Calculated properties

With DFT-HSE06, we obtain for F6S2SnZn3 in P-3m1 a computed band-gap energy of 4.5 eV.

Calculations on BaCu(TeO3)2 in C2/c with DFT-r2SCAN (remark: without LO-TO splitting) yield an ω_max(Γ) of 789 cm-1.

With DFT-PBEsol, we obtain for Ir4SSb4Se3 in R3 (using the Ir4Bi4Se3S cell parameters) a lowest zone-centre optic mode frequency (negative when imaginary) of 95.35 cm-1.

Experimentally, CoFeGeRu (F-43m) has a saturation moment per atom of 1.25 μB (5 K, isothermal magnetisation). With DFT-HSE06, we obtain for CoFeGeRu in P3m1 (P3m1-ordered, unlike-pair fraction 67%) a magnetic moment per atom of 1.3 μB per atom.

Calculations on FeSi(110) on top of Cu2O(110) with r²SCAN+rVV10 yield a minimum interfacial distance of 1.71 Å.

Calculations on Ag3AsCa3Sb2 in P-62m with DFT-r2SCAN yield a second-order elastic constant C11 of 101 GPa, a second-order elastic constant C12 of 35.5 GPa, a second-order elastic constant C13 of 35.9 GPa, a second-order elastic constant C33 of 102 GPa and a second-order elastic constant C44 of 36.9 GPa.

Measurements on Mn3O8Zn2 (ordered spinel) find a density of 5.06 g/cm³ (X-ray density). Calculations on Mn3O8Zn2 in P6_3mc with r²SCAN+U yield an energy above the ground-state hull of 14 meV per atom and a mass density of 5.31 g cm⁻³.

With DFT-r2SCAN, we obtain for Ag5O5Sb in C2/m an electric field gradient V_zz at Sb of 11.7 ×10²¹ V/m², an electric field gradient asymmetry η at the antimony nucleus of 0.28, a Sb quadrupolar coupling constant C_Q (absolute value) of 153 MHz and a highest NQR transition frequency for Sb of 45.3 MHz.

With DFT-r2SCAN, we obtain for S2TiV in Pmma a DOS at the Fermi level of 0.36 per eV per atom.

Calculations on AgLu2Pt in P4/mmm with DFT-HSE06 yield a DOS near E_F (about ±0.2 eV) of 0.466 states/eV per atom and a mean carrier speed at the Fermi energy of 7.702 10⁵ m/s.

Calculations on NiScZn in Cmcm with DFT-r2SCAN yield an average Sc Bader charge of 1.51 e, an average Ni Bader charge of -1.19 e and an average Zn Bader charge of -0.32 e.

With r²SCAN+rVV10 with HSE06 band edges, we obtain for Cu2MgSnTe4 in I-4 a p-type doping limit above the VBM of -0.03 eV and an n-type pinning energy below the conduction band minimum of 0.36 eV.

Experimentally, InGaO3 (β-Ga2O3 type, C2/m) has a band gap of 3.3 eV (approximate). With DFT-HSE06, we obtain for hexagonal InGaO3 in P63/mmc a computed direct gap E_g^dir of 3.51 eV.

With DFT-r2SCAN, we obtain for chalcopyrite AlGaN2 (temp. 600 K) a lattice thermal conductivity κ_L in the a direction of 39 W/m-K, a lattice thermal conductivity along [010] of 39 W/m-K and a phonon thermal conductivity parallel to c of 41 W/m-K.

With r²SCAN+rVV10 with HSE06 band edges, we obtain for O(Se) in SeTe2 in P6_3mc an E(−1/0) - E_VBM of 0.79 eV and an E_CBM - E(−1/0) of 0.01 eV.

With DFT (LDA), we obtain for AlBi2Sr in P4/mmm (remark: without LO-TO splitting) an ω_max(Γ) of 159 cm-1.

With DFT-r2SCAN, we obtain for Co(V) in C15 TaV2 in Fd-3m (site fraction 1/16) a substitution energy of -1.3 eV.

Calculations on the Pb 4f7/2 core level of Pb3O4 in P42/mbc with DFT-HSE06 yield an electron binding energy with the valence band edge E_v taken as zero of 134.79 eV.

Calculations on CuKTe in P6_3/mmc with r²SCAN+rVV10 yield a mean phonon frequency ⟨ω⟩ for K atoms of 116 cm-1, a mean phonon frequency ⟨ω⟩ for Cu atoms of 124 cm-1 and a mean phonon frequency ⟨ω⟩ for Te atoms of 105 cm-1.

With DFT-r2SCAN, we obtain for AuCaSi in C2/m a product of resistivity and electron mean free path along the least favourable axis of 29.3 ×10⁻¹⁶ Ω m².

With DFT-PBEsol, we obtain for Mg3O4Zn in Pmm2 a lowest zone-centre optic mode frequency (negative when imaginary) of 90.79 cm-1, an average lattice thermal conductivity at room temperature of 25.34 W/m-K and an average lattice thermal conductivity of the isotopically pure crystal at room temperature of 26.18 W/m-K.

With r²SCAN+U, we obtain for Rb2NaMnF6 in I4/mmm an E_form of -3.0 eV atom⁻¹.

With DFT-r2SCAN, we obtain for AgF5Sc in Immm an energy above the ground-state hull of 66 meV per atom, an atomisation energy per atom of 4.55 eV atom⁻¹ and a mass density of 3.85 g cm⁻³.

With r²SCAN+U+rVV10 and HSE06, we obtain for (NH4)2VOF4 in Pna21 a second-order elastic constant C11 of 50.8 GPa, a second-order elastic constant C12 of 29.1 GPa, a second-order elastic constant C13 of 21.8 GPa, a second-order elastic constant C22 of 63.8 GPa, a second-order elastic constant C23 of 29.6 GPa and a second-order elastic constant C33 of 69.2 GPa.

Calculations on Hf2N2O in P1 with DFT-r2SCAN yield an electron density-of-states effective mass of 0.66 m₀, an effective DOS N_c (T = 300 K) of 1.4e+19 per cm³, an energy of the next conduction band above the lowest one of 0.63 eV, a m_h* of 2.4 m₀, a density of states effective mass of holes of 4.5 m₀ and a hole effective density of states (Nv) at room temperature of 2.4e+20 per cm³.

Calculations on BrCeHI in P-3m1 with r²SCAN+rVV10 yield an I quadrupolar coupling constant C_Q (absolute value) of 119 MHz, a highest NQR transition frequency for I of 35.7 MHz, an electric field gradient V_zz at Br of 1.81 ×10²¹ V/m², an electric field gradient asymmetry η at the bromine nucleus of 0.20, a Br quadrupolar coupling constant C_Q (absolute value) of 13.5 MHz and a highest NQR transition frequency for Br of 6.81 MHz.

With MACE-MPA-0 (machine-learned potential), we obtain for Cd3Hg2Te6Zn in P3m1 a lowest zone-centre optic mode frequency (negative when imaginary) of 16.54 cm-1.

With DFT-r2SCAN, we obtain for GaSn3Sr2Zn4 in P-4m2 an imaginary dielectric function ε_2 (interband only) at 3 eV of 21 and an imaginary dielectric function ε_2 (interband only) at 5 eV of 5.0.

Calculations on Ga4MgPt2Y in Amm2 with DFT-r2SCAN yield an imaginary dielectric function ε_2 (interband only) at 3 eV of 13 and an imaginary dielectric function ε_2 (interband only) at 5 eV of 7.6.

With r²SCAN+rVV10 with HSE06 band edges, we obtain for the Ag2SiO3(001)/BeO(11-20) heterojunction a valence band offset E_v(film) − E_v(substrate) of 1.47 eV and a conduction band offset E_c(film) − E_c(substrate) of -6.11 eV.

Calculations on Mg3Mn2O14Si4 in C2/c with r²SCAN+U yield an average QTAIM atomic volume of Mg of 5.6 Å³, an average QTAIM atomic volume of Mn of 8.3 Å³, an average QTAIM atomic volume of Si of 2.7 Å³ and an average QTAIM atomic volume of O of 15.4 Å³.

With DFT-r2SCAN, we obtain for rhombohedral B7ClO13Zn3 boracite an effective mass of holes in the a–b plane of 9.0 m₀ and a hole effective mass along the c axis of 3.5 m₀.